## anticotunnite lithium oxide, +3% equibiaxial strain in (100)
rigid-ion Morse (force field) results
cell volume per atom: 8.1 Å^3/atom
measured: unstrained Li2O (Fm-3m): volume = 8.23 Å³/atom (diffraction)